C8H5N2 (P-1, 30 atoms per cell, 298 K, diffraction) was studied experimentally, and its cell volume V equals 295.9 Å³.
Ba2CoWO6 (cubic double perovskite, rock-salt ordered, Fm-3m, Z = 4, 300 K, neutron powder diffraction) was studied experimentally, and its cell volume V equals 532.6 Å³.
As measured, K2RbTbV2O8 (P-3m1, Z = 1, diffraction) is found to have a cell volume V of 238.6 Å³.
As measured, HfP (hexagonal, P63/mmc, Z = 4) is found to have a cell volume V of 142.7 Å³.
AgNd3SiSe7 (hexagonal, P63, Z = 2) was studied experimentally, and its cell volume V equals 582.9 Å³.
As measured, LiZnVO4 (Zn2SiO4 type, R-3, hexagonal axes, Z = 18) is found to have a cell volume V of 1653 Å³.
As measured, Ba2MnReO6 (rock-salt-ordered double perovskite, Fm-3m, 40 atoms per cell) is found to have a cell volume V of 548.6 Å³.
As measured, C9H3BCl4F2N2 (P-1, 42 atoms per cell, 90 K, diffraction) is found to have a cell volume V of 577 Å³.